Calculated properties

We ran r2SCAN+rVV10 on FeBrCl (space group P2/m) and found that its largest atom-resolved magnetic moment is 3.55 μ_B, its saturation magnetization is 0.00 T and its energy gain of the FM state over the most stable alternative spin configuration is -47 meV per magnetic atom.
When Gd2MgAu3 (space group P-3m1) is calculated with DFT-PBE, the largest atom-resolved magnetic moment is 6.98 μ_B, the saturation magnetization is 0.00 T, the absolute DOS spin polarization at E_F is 0.0 % and the energy gain of the FM state over the most stable alternative spin configuration is -4 meV per magnetic atom.
When KPtAg (space group P4/mmm) is calculated with DFT-r2SCAN (remark: the magnetic order is undecided), the largest atom-resolved magnetic moment is 0.25 μ_B, the saturation magnetization is 0.04 T, the absolute DOS spin polarization at E_F is 82 % and the energy gain of the FM state over the most stable alternative spin configuration is 1 meV per magnetic atom.
When Ti3Cr3BP2 (space group P-62m) is calculated with DFT-r2SCAN, the largest atom-resolved magnetic moment is 1.34 μ_B, the saturation magnetization is 0.34 T, the absolute DOS spin polarization at E_F is 71 % and the energy gain of the FM state over the most stable alternative spin configuration is 43 meV per magnetic atom.
When Fe3Pd2Pt (space group Pmmm) is calculated with DFT-r2SCAN, the largest atom-resolved magnetic moment is 3.48 μ_B, the saturation magnetization is 1.45 T, the absolute DOS spin polarization at E_F is 64 % and the energy gain of the FM state over the most stable alternative spin configuration is 36 meV per magnetic atom.
We ran r2SCAN+U on cesium chromium trichloride (CsCrCl3) (space group Cmcm) and found that its largest atom-resolved magnetic moment is 3.44 μ_B, its saturation magnetization is 0.00 T and its energy gain of the FM state over the most stable alternative spin configuration is -49 meV per magnetic atom. In the lab, CsCrCl3 (phase not stated) shows an ordered moment of 3.2 μB (for Cr, neutron diffraction).
When KAgCuF4 (space group I-4m2) is calculated with r2SCAN+rVV10, the largest atom-resolved magnetic moment is 0.68 μ_B, the saturation magnetization is 0.00 T and the energy gain of the FM state over the most stable alternative spin configuration is -32.6 meV per magnetic atom.
When K2Pt3O8 (space group C2/m) is calculated with r2SCAN+rVV10 (remark: the magnetic order is undecided), the largest atom-resolved magnetic moment is 0.22 μ_B, the saturation magnetization is 0.00 T, the absolute DOS spin polarization at E_F is 0.0 % and the energy gain of the FM state over the most stable alternative spin configuration is 0.0 meV per magnetic atom.
We ran DFT-r2SCAN on Ca2YRuO6 (space group Cmc2_1) (remark: the magnetic order is undecided) and found that its largest atom-resolved magnetic moment is 1.37 μ_B, its saturation magnetization is 0.00 T and its energy gain of the FM state over the most stable alternative spin configuration is -1 meV per magnetic atom.
We ran DFT-r2SCAN on Cs3CoS3 (space group C2/m) and found that its largest atom-resolved magnetic moment is 2.57 μ_B, its saturation magnetization is 0.00 T and its energy gain of the FM state over the most stable alternative spin configuration is -8 meV per magnetic atom.
When Rb2NaCeI6 (space group Fm-3m) is calculated with r2SCAN+U (remark: the magnetic order is undecided), the largest atom-resolved magnetic moment is 1.02 μ_B, the saturation magnetization is 0.02 T and the energy gain of the FM state over the most stable alternative spin configuration is 0.0 meV per magnetic atom.
When Na2Fe3O6 (space group P-1) is calculated with DFT-r2SCAN, the largest atom-resolved magnetic moment is 3.83 μ_B, the saturation magnetization is 0.00 T and the energy gain of the FM state over the most stable alternative spin configuration is -74 meV per magnetic atom.
We ran DFT-r2SCAN on BaMnO2 (space group Ima2) and found that its largest atom-resolved magnetic moment is 3.77 μ_B, its saturation magnetization is 0.00 T and its energy gain of the FM state over the most stable alternative spin configuration is -131 meV per magnetic atom.
We ran DFT-r2SCAN on BaReO4 (space group I4_1/a) and found that its largest atom-resolved magnetic moment is 0.31 μ_B, its saturation magnetization is 0.00 T and its energy gain of the FM state over the most stable alternative spin configuration is -2 meV per magnetic atom.
When Nb4Co7Ga2Ge2 (space group P-42_1m) is calculated with DFT-r2SCAN, the largest atom-resolved magnetic moment is 1.43 μ_B, the saturation magnetization is 0.40 T, the absolute DOS spin polarization at E_F is 100 % and the energy gain of the FM state over the most stable alternative spin configuration is 42 meV per magnetic atom.
When spinel iron cobaltite is calculated with DFT-r2SCAN, the largest atom-resolved magnetic moment is 3.51 μ_B, the saturation magnetization is 0.00 T, the absolute DOS spin polarization at E_F is 100 % and the energy gain of the FM state over the most stable alternative spin configuration is -70 meV per magnetic atom. In experiments on it, the saturation moment per atom is 0.14 μB (spinel, 0 K).
When KCoCl4 (space group F222) is calculated with r2SCAN+U, the largest atom-resolved magnetic moment is 2.86 μ_B, the saturation magnetization is 0.00 T and the energy gain of the FM state over the most stable alternative spin configuration is -9 meV per magnetic atom.
We ran DFT-r2SCAN on Mn3Fe2WO9 (space group P6_3cm) and found that its largest atom-resolved magnetic moment is 3.99 μ_B, its saturation magnetization is 0.36 T and its energy gain of the FM state over the most stable alternative spin configuration is -149.9 meV per magnetic atom.
We ran DFT-r2SCAN on FeRu2O6 (space group P4_2/mnm) and found that its largest atom-resolved magnetic moment is 3.66 μ_B, its saturation magnetization is 0.00 T, its absolute DOS spin polarization at E_F is 0.0 % and its energy gain of the FM state over the most stable alternative spin configuration is -61 meV per magnetic atom.
When Ca2UO4 (space group Pbam) is calculated with r2SCAN+U (remark: the magnetic order is undecided), the largest atom-resolved magnetic moment is 1.63 μ_B, the saturation magnetization is 0.23 T and the energy gain of the FM state over the most stable alternative spin configuration is 0.0 meV per magnetic atom.
We ran DFT-r2SCAN on MnCoRhSb (space group F-43m) and found that its largest atom-resolved magnetic moment is 3.88 μ_B, its saturation magnetization is 1.19 T, its absolute DOS spin polarization at E_F is 100 % and its energy gain of the FM state over the most stable alternative spin configuration is 190 meV per magnetic atom. When MnCoRhSb (alloy, F-43m) is measured, the saturation moment per atom is 1.375 μB (5 K, SQUID magnetometry).
When LiNpSiO5 (space group Cc) is calculated with DFT-r2SCAN (remark: the magnetic order is undecided), the largest atom-resolved magnetic moment is 1.80 μ_B, the saturation magnetization is 0.21 T and the energy gain of the FM state over the most stable alternative spin configuration is 1 meV per magnetic atom.
We ran DFT-r2SCAN on Pb2CoTaO6 (space group I4mm) and found that its largest atom-resolved magnetic moment is 2.72 μ_B and its saturation magnetization is 0.34 T.
We ran r2SCAN+U on MnGeO4 (space group I41md) and found that its largest atom-resolved magnetic moment is 2.56 μ_B, its saturation magnetization is 0.00 T and its energy gain of the FM state over the most stable alternative spin configuration is -12 meV per magnetic atom.